{"formula": "rhombohedral AgNO3", "sg": "R-3c", "case": "keeping the NaNO3 lattice", "xc": "PBE0@PBE", "calculated E_g (direct) [eV]": 4.051}
{"formula": "hexagonal C2SiZr", "sg": "P63mc", "xc": "DFT-LDA", "calculated E_g (direct) [eV]": 0.824}
{"formula": "LiScS2", "sg": "R-3m", "case": "at 2 GPa", "xc": "DFT-LDA", "calculated E_g (direct) [eV]": 2.268}
{"formula": "BaSrTi2O6", "sg": "Cm", "case": "+1% uniaxial strain along [100], other dimensions held", "xc": "PW91", "calculated E_g (direct) [eV]": 2.410, "lab value": "BaSrTi2O6 (alloy, Pm-3m): smallest direct gap 3.96 eV (film, optical transmittance)"}
{"formula": "antifluorite Na2Se", "xc": "GW (G0W0 from PBE)", "calculated E_g (direct) [eV]": 3.561}
{"formula": "B1 CaO", "case": "(001) biaxial strain, ε = +1.2%", "xc": "GW (G0W0 from LDA)", "calculated E_g (direct) [eV]": 6.593, "lab value": "unstrained CaO (NaCl type, Fm-3m): smallest direct gap 6.88 eV (single crystal, 2 K, direct gap at X point)"}
{"formula": "trigonal As2Ga3P", "sg": "P3m1", "xc": "AM05", "calculated E_g (direct) [eV]": 0.778}
{"formula": "B1 FLi", "xc": "DFT (PBE)", "calculated E_g (direct) [eV]": 8.826, "lab value": "band gap 13.6 eV (direct, at zone centre)"}
{"formula": "GeN2OSi", "case": "(100)-oriented film, about 10 Å thick, orientation given in the ordered crystal's axes, with arsenic in place of the outermost nitrogen", "xc": "PBE0@PBE", "calculated E_g (direct) [eV]": 3.058}
{"formula": "tetragonal InN2Sc", "sg": "P4/mmm", "case": "(110) surface plane, t_film = 9.1 Å", "xc": "HSEsol", "calculated E_g (direct) [eV]": 1.588}
{"formula": "3C-SiC", "sg": "F-43m", "xc": "GW (G0W0 from PBE)", "calculated E_g (direct) [eV]": 5.634, "lab value": "smallest direct gap 6.0 eV (cubic, 300 K)"}
{"formula": "TiSiC2", "sg": "R3m", "case": "+2% biaxial strain in the (0001) plane", "xc": "PBE0", "calculated E_g (direct) [eV]": 3.001}
{"formula": "tetragonal PbTiO3", "sg": "P4mm", "case": "-2.4% biaxial strain in the (001) plane, other dimensions held", "xc": "DFT (PBEsol)", "calculated E_g (direct) [eV]": 2.449}
{"formula": "ceria (CeO2)", "case": "+2% strain along [111], no Poisson relaxation", "xc": "HSE06 hybrid DFT", "calculated E_g (direct) [eV]": 3.656, "lab value": "unstrained CeO2 (cubic fluorite, Fm-3m): smallest direct gap 3.27 eV (powder, UV-vis absorption)"}
{"formula": "α-H2Mg", "sg": "P42/mnm", "case": "+0.5% axial strain in the [110] direction", "xc": "PBE0", "calculated E_g (direct) [eV]": 6.501}
{"formula": "tetragonal GaN2Y", "sg": "P-4m2", "case": "-1.5% axial strain in the [001] direction", "xc": "HSE06@PBE", "calculated E_g (direct) [eV]": 2.777}
{"formula": "tetragonal CdS2Zn", "sg": "P-4m2", "case": "(001) biaxial strain, ε = +2.4%", "xc": "HSE06@PBE", "calculated E_g (direct) [eV]": 2.527}
{"formula": "rhombohedral AlGaSb2", "sg": "R3m", "xc": "RPBE", "calculated E_g (direct) [eV]": 0.258}
{"formula": "TiO2", "case": "(100) film, about 12 Å thick", "xc": "HSEsol", "calculated E_g (direct) [eV]": 3.498}
{"formula": "NaInS2", "sg": "R-3m", "xc": "GW (G0W0 from PBE)", "calculated E_g (direct) [eV]": 3.159}
{"formula": "trigonal AlInN2", "sg": "P3m1", "case": "+2% equibiaxial strain in (11-20), other strain components zero", "xc": "DFT (PBE)", "calculated E_g (direct) [eV]": 0.646, "lab value": "Al0.5In0.5N (alloy, wurtzite, P63mc): optical gap 2.56 eV (film, sputtered on sapphire, degenerate n-type 10^20-10^21 cm-3, Burstein-Moss shifted)"}
{"formula": "tetragonal AlGa2Sb3", "sg": "I-4m2", "xc": "RPBE+D3", "calculated E_g (direct) [eV]": 0.544}
{"formula": "WTe2", "case": "sheet, two layers, turned 180°, Te over W", "xc": "rev-vdW-DF2", "calculated E_g (direct) [eV]": 1.068}
{"formula": "tetragonal Br2Pb", "sg": "P42/mnm", "xc": "HSE06 hybrid DFT", "calculated E_g (direct) [eV]": 3.553, "lab value": "Br2Pb (Pnma): band gap 4.1 eV (8 K, two-photon excitation spectroscopy)"}